Computed values

We ran r²SCAN on SrAg2Si2 (I4/mmm) and found that its highest vibration at Γ, without the longitudinal shift is 410 cm⁻¹, its lowest optical vibration is 87 cm⁻¹ and its frequency of Sr in step with its own copies is 120 cm⁻¹.
We ran GGA-PBEsol on face-centered tetragonal In (+3% uniaxial strain along [100], other dimensions held) and found that its resistivity at 300 K is 10 μΩ cm. As measured, unstrained In (I4/mmm) has a resistivity of 8.37 μΩ cm (293 K, handbook value).
We ran GGA-PBEsol on IrAg (No. 187) and found that its volume is 15 Å³ per atom.
When BaMg₄Cd₄ (No. 139) (wavelength: 800, thickness: 10) is calculated with GGA-PBEsol, the chroma C* is 2, the share of sunlight that a flat surface absorbs is 22 %, the transmittance of daylight through a film 10 nm thick is 26 %, the width of the hyperbolic range of photon energy is 0.00 eV and the contrast of the reflectance between polarisations at 800 nm is 4 points.
We ran the RPA on formation and cohesion (on PBEsol's orbitals) on CaCuAs (No. 194) (remark: from grey As) and found that its formation energy by the RPA is -0.89 eV per atom.
We ran LAK on TiWHfC (No. 187) and found that its density of states within about 0.2 eV of the Fermi level is 0.762 states/eV per atom.
We ran HSE06, with the vacuum from r2SCAN+rVV10 on a (0001)-oriented CuBr surface (No. 194) and found that its surface ionisation energy by HSE06 is 6.42 eV and its surface electron affinity by HSE06 is 4.33 eV.
When Cs3KBr4 (Pm-3m) is calculated with PET-OMAD-S (machine-learned potential), the energy of formation is -1.9 eV per atom.
When RhAl₃ (No. 187) is calculated with GGA-PBEsol (remark: doubtful), the mean Fermi velocity is 5.534 10⁵ m/s.
We ran HSE on Cs₃AgF₄ (No. 221) and found that its calculated least direct gap is 4.06 eV.
We ran HSE on K₂Na₄S₃ (No. 139) and found that its calculated least direct gap is 3.47 eV.
We ran rev-vdW-DF2 on S₂O₄Cl₂ (No. 1) and found that its energy of formation is -0.9 eV per atom.
We ran GGA-PBEsol on GaN and found that its density is 6.113 g/cm³, its mean distance to the nearest neighbour is 1.946 Å, its lattice constant a is 3.183 Å, its lattice constant c is 5.185 Å and its mean distance from the Ga site to its 4 nearest neighbours is 1.948 Å. When it is measured, the density is 6.1 g/cm³ (wurtzite, 300 K) and a = 3.18, c = 5.17 Å.
When Li₃Ga₂ (No. 166) (+5.4% shear strain between [0001] and [11-20]) is calculated with GGA-PBEsol, the resistivity at 300 K is 12 μΩ cm.
We ran HSE on RbTaCl₆ (No. 225) and found that its calculated band gap is 4.2 eV.
When Mg2Zn3Al (P63/mmc) is calculated with r²SCAN, the width of the hyperbolic range of photon energy is 0.00 eV, the chroma C* is 2, the lightness L* is 91, the redness a* is -1, the yellowness b* is -1 and the least plasma energy over polarisations is 5.73 eV.
We ran r2SCAN+D4 on BiOSe (No. 12) and found that its energy of formation is -0.9 eV per atom.
We ran GGA-PBEsol on Mg₃P₂ (No. 164) and found that its calculated band gap is 1.1 eV. As measured, Mg3P2 (Ia-3) has a band gap of 1.6 eV (approximate value).
When LaWO₃N (No. 9) (compare: mixture) is calculated with PBEsol against the same mixture, the energy in PBEsol above the mixture of its competing phases is 72 meV per atom.
We ran r2SCAN, from the optical spectrum on Ca₂AuSiI (No. 160) (wavelength: 633, thickness: 10) and found that its plasma energy of the free electrons is 2.08 eV.
We ran r2SCAN on the Y₃Si₅ contact to 2.5 × 10²⁰ cm⁻³ doped Si and found that its electron barrier is 0.0840 eV, its Fermi level's depth in the slab's own bands is 0.00 eV, its log10 of the n-type contact resistivity is -9.27 Ω cm² and its log10 of the p-type contact resistivity is -8.04 Ω cm².
We ran HSE06+D3 on PdSBr₂ (No. 2) and found that its net moment is 0.0 μB per atom.
We ran r²SCAN on LiCaSb (No. 186) and found that its volume is 25 Å³ per atom.
We ran r2SCAN+D4 on W2Mo3Se2S8 (P3m1) and found that its mean electron mass is 0.67 electron masses.
We ran GGA-PBE on Zr₃PdPt₂Sn₃ (No. 44) and found that its density is 9.49 g/cm³, its energy above competing phases is 0 meV/atom and its cohesive energy is 5.71 eV/atom.
When rock-salt CaS (Fm-3m) (+1.5% biaxial strain in the (001) plane) is calculated with GLLB-SC, the hole mass (harmonic mean over directions) is 0.608 m_e.
We ran GW (G0W0@PBE) on anatase-type ZrO₂ and found that its calculated smallest direct gap is 5.886 eV. As measured, ZrO2 (monoclinic, P21/c) has a smallest direct gap of 5.3 eV (electron energy loss spectroscopy).
When NiAs-type CrTe (No. 194) is calculated with GGA-PBE, the largest atomic moment is 3.64 μB, the size of the spin polarisation at Fermi level is 38 % and the lead of parallel spins over the best other order is 14.3 meV per magnetic atom. Experimentally, it has an ordered moment of 2.45 μB (NiAs type, for Cr).
When rock salt ScSb (+1% biaxial strain in the (110) plane) is calculated with r²SCAN, the density of states within about 0.2 eV of the Fermi level is 0.144 states/eV per atom, the Drude plasma energy (mean over directions) is 2.537 eV, the resistivity times mean free path, ρλ (mean over directions) is 52.94 10⁻¹⁶ Ω m², the energy relative to the unstrained cell is 2.113 meV/atom and the mean in-plane stress, positive in tension is 1.305 GPa.
We ran PET-OMat-S (machine-learned potential) on TaRhW₂ (No. 123) (remark: without LO-TO splitting) and found that its top optical phonon is 222 cm⁻¹.
We ran SevenNet-0 (machine-learned potential) on InAuPdAg (No. 156) and found that its elastic constant C11 is 73.76 GPa, its elastic constant C12 is 85.31 GPa, its elastic constant C13 is 71.15 GPa, its elastic constant C33 is 155.0 GPa and its elastic constant C44 is 27.21 GPa.
We ran r2SCAN+D4 on Cu₃(TeO₃)₂F₂ (No. 12) and found that its net moment is 0.1 μB per atom.